Calculated properties

1. WSiC2 (P-4m2, tetragonal): vdW-DF-cx energy of formation 0.3 eV/atom
2. Cs2Rb2(N3)3Cl (Pn-3, cubic): r2SCAN energy of formation -0.5 eV/atom
3. AuInSe2 (P-4m2, tetragonal): r²SCAN+rVV10 volume 27 Å³/atom
4. Au/Pd(111) at −1% strain: PBE d-band centre -3.42 eV, lowest exchange energy with the second layer 0.20 eV, overpotential of oxygen reduction 0.883 V, dissolution potential 1.61 V
5. rock-salt CaSe (Fm-3m): PBEsol lattice constant a 5.868 Å, density 3.913 g/cm³, mean distance to the nearest neighbour 2.934 Å, mean distance from Se to its 6 nearest neighbours 2.934 Å; vs experiment: a = 5.91 Å (host lattice for dilute Eu2+ doping), density 3.82 g/cm³
6. Be2AlTe2Cl3 (C2): r²SCAN+rVV10 net moment 0.0 μB/atom
7. KPd2As2 (C2/m, monoclinic): r2SCAN phonon-limited resistivity at 300 K 47 μΩ cm
8. Mo (molybdenum), +2.25% shear strain between [110] and [001]: PBEsol mean distance to the nearest neighbour 2.682 Å, shortest distance from Mo to its first shell of neighbours 2.682 Å, longest distance from Mo to its first shell of neighbours 2.740 Å
9. L12 ScAl3 (Pm-3m), (111) surface, 11.8 Å film: PBE computed band gap 0.0 eV
10. layered hexagonal aluminum nitride: HSE06 computed band gap 4.8 eV; vs experiment: AlN (2H, P63mc): band gap 6.2 eV (300 K)
11. Ti4NiAl8 (Cmmm, orthorhombic): r2SCAN net moment 0.0 μB/atom
12. Sb2SeTe2 (R3m), sheet, 1 layer: PBE+D3(BJ) (remark: doubtful) surface ionization energy 5.4 eV
13. CaNiF3 (Pm-3m, cubic): PBEsol computed band gap 0.0 eV
14. K5NaO2Cl2 (Amm2): r2SCAN electronic permittivity 2.60
15. CsZrF5 (Imma, orthorhombic): r2SCAN density 3.78 g/cm³, cohesive energy 5.34 eV/atom
16. ScGaTe3 (P3m1, trigonal): r²SCAN+D4 volume 31 Å³/atom
17. ZnIn2S4 (zinc indium sulfide) (Imma, orthorhombic): PBE density 4.57 g/cm³, cohesive energy 3.05 eV/atom; vs experiment: ZnIn2S4 ((III)a layered polytype, R3m): density 4.42 g/cm³
18. AlB2-type magnesium diboride: r2SCAN phonon-limited resistivity at 300 K 6 μΩ cm; vs experiment: resistivity 9.6 μΩ cm (polycrystal, 300 K)
19. brannerite-type zinc metavanadate: HSE06 computed band gap 3.8 eV; vs experiment: band gap 2.09 eV (powder, diffuse reflectance)
20. RaBeO2 (Cmce, orthorhombic): r2SCAN hole mass in the heaviest direction 15.2 mₑ, holes' distance to the next band at their edge 0.00 eV, electrons' least distance to the next band, among the states near their edge 0.08 eV, holes' least distance to the next band, among the states near their edge 0.00 eV
21. NbMoReS6 (Cm, monoclinic), atomically thin sheet, 1 layer: r²SCAN+D3(BJ) cleavage energy 0.4 J/m2
22. A15 trichromium silicide: rev-vdW-DF2 volume 11 Å³/atom; vs experiment: volume 11.81 Å³/atom (diffraction)
23. BN (F-43m), -2.4% uniaxial strain along [110]: HSE03 computed smallest direct gap 9.920 eV; vs experiment: BN (hexagonal layered, P63/mmc): smallest direct gap 6.36 eV (film, 300 K, photocurrent excitation spectroscopy)
24. hexagonal terbium hydroxide: r2SCAN volume 9 Å³/atom; vs experiment: volume 8.86 Å³/atom (diffraction)
25. AgAl5S8 (R-3m, rhombohedral): r2SCAN density 3.19 g/cm³, cohesive energy 4.21 eV/atom; vs experiment: Ag0.5Al2.5S4 (alloy, spinel, Fd-3m): density 3.26 g/cm³ (X-ray density)
26. (SCl3)(ICl4) (Cm, monoclinic): r²SCAN+D4 volume 30 Å³/atom
27. Ba3Co3O8 (P-3m1): r²SCAN+U net moment 0.5 μB/atom
28. CsAgCl2 (Cmcm, orthorhombic): DD-r²SCANH with spin-orbit coupling excess of the least direct gap over the band gap by DD-r2SCANH 0.38 eV
29. LaPd2Pb (P4/mmm, tetragonal): LDA (VWN) computed band gap 0.0 eV
30. Fe7V3O16 (Cm, monoclinic): r²SCAN+U net moment 0.8 μB/atom
31. Cd2C (Fm-3m, cubic): PBE density of states within about 0.2 eV of the Fermi level 0.118 states/eV per atom
32. Cs3F (Pm-3m, cubic): r²SCAN+rVV10 net moment 0.0 μB/atom